Computed values

Formula	Symmetry	experiment	Method	Remark	Result
ZnGa4As4S	Imm2, no. 44	-	HSE06	-	calculated smallest direct gap 1.55 eV
C12H8Br2CoN4	Pnnm, no. 58	-	HSE06	-	calculated smallest direct gap 3.21 eV
CuV2(PO4)3	C2, no. 5	-	HSE06	-	calculated smallest direct gap 0.55 eV
BiCrTiO6	P42nm	-	HSE06	-	calculated smallest direct gap 2.00 eV; calculated band gap with SOC 2.04 eV
La4Ga2O9	P21/c, no. 14	-	HSE06	-	calculated smallest direct gap 5.35 eV
Cs2Ba2Te3	I213, no. 199	-	HSE06	-	calculated smallest direct gap 2.78 eV
KO2	C2/c	-	HSE06	-	calculated smallest direct gap 2.82 eV
FePTe	P21/c	-	HSE06	-	calculated smallest direct gap 1.86 eV
Ga4SnSe8	R3m, no. 160	-	HSEsol	-	calculated smallest direct gap 0.73 eV; calculated band gap with SOC 0.48 eV; ρ 5.74 g cm⁻³; decomposition energy ΔEd (compound minus competing phases) 108 meV per atom
K3Ta(O2)4	I-42m, no. 121	-	HSE06	-	calculated smallest direct gap 5.70 eV
TlBaF5	Pnma, no. 62	-	HSE06	-	calculated smallest direct gap 4.63 eV
Ba3MnO5	I4/mcm, no. 140	-	r²SCAN+U	-	calculated smallest direct gap 1.42 eV
Ba2NdMoO6	C2/m, no. 12	-	HSE06	4f levels left out	calculated smallest direct gap 1.31 eV
Ba3Ga3N5	P-1, no. 2	-	HSE06	-	calculated smallest direct gap 2.43 eV; calculated band gap with SOC 2.33 eV
Ag3SbS4	Pmn21, no. 31	-	r2SCAN	-	calculated smallest direct gap 0.52 eV; calculated band gap with SOC 0.51 eV
SrMo2O4(PO4)2	P21/c, no. 14	-	HSE06	-	calculated smallest direct gap 4.24 eV; calculated band gap with SOC 4.18 eV
Na2SrZnAs2	Pmc21, no. 26	-	r2SCAN	-	calculated smallest direct gap 0.43 eV
K2AgNbS4	Fddd	-	HSE06	-	calculated smallest direct gap 2.69 eV; calculated band gap with SOC 2.51 eV
C4H4CuIN2S	P-1, no. 2	-	HSE06	-	calculated smallest direct gap 1.94 eV; calculated band gap with SOC 1.88 eV; calculated direct gap Eg,dir with spin-orbit coupling included 1.88 eV
K2Sr3Mn2(P2O7)3	P21	-	HSE06	-	calculated smallest direct gap 5.51 eV
Al3BC3	P63/mmc, no. 194	-	HSE06	-	calculated smallest direct gap 3.23 eV; calculated band gap with SOC 2.62 eV
W2MoTe4Se2	P-6m2	-	HSE06	-	calculated smallest direct gap 0.46 eV; calculated band gap with SOC 0.11 eV; calculated direct gap Eg,dir with spin-orbit coupling included 0.11 eV
CsLiVCl6	P312, no. 149	-	HSE06	-	calculated smallest direct gap 2.49 eV
ThOS	P4/nmm, no. 129	band gap 2.22 eV (single crystal, single-crystal optical absorption)	r²SCAN+rVV10, corrected for spin-orbit coupling	-	calculated smallest direct gap 1.34 eV
SrAg2MnV2O8	C2/c, no. 15	-	HSE06	-	calculated smallest direct gap 3.23 eV
K3SmAs2S8	C2/c, no. 15	band gap 2.2 eV (UV/vis/NIR spectroscopy)	HSE06	4f levels left out	calculated smallest direct gap 3.06 eV
BaSrMgAsP	Cmc21, no. 36	-	HSE06	-	calculated smallest direct gap 1.97 eV; calculated band gap with SOC 1.83 eV
Cs2ThU3O12	R-3m, no. 166	-	HSE06	-	calculated smallest direct gap 3.83 eV; calculated band gap with SOC 3.39 eV; calculated direct gap Eg,dir with spin-orbit coupling included 3.39 eV
WS2	P-6m2	WS2 (P63/mmc): smallest direct gap 1.97 eV (roughly, as the A exciton's energy, at an unstated temperature, by spectroscopic ellipsometry, on exfoliated multilayer flakes)	r²SCAN+rVV10	-	calculated smallest direct gap 1.95 eV
Ba2SrUO6	P21/c, no. 14	-	HSE06	-	calculated smallest direct gap 4.20 eV; calculated band gap with SOC 3.82 eV; calculated direct gap Eg,dir with spin-orbit coupling included 3.84 eV
LiGaO2	I41/amd, no. 141	LiGaO2 (Pna21): band gap 5.2 eV	r2SCAN	-	calculated smallest direct gap 4.53 eV
K5TeO6	C2/m	-	HSE06	-	calculated smallest direct gap 0.69 eV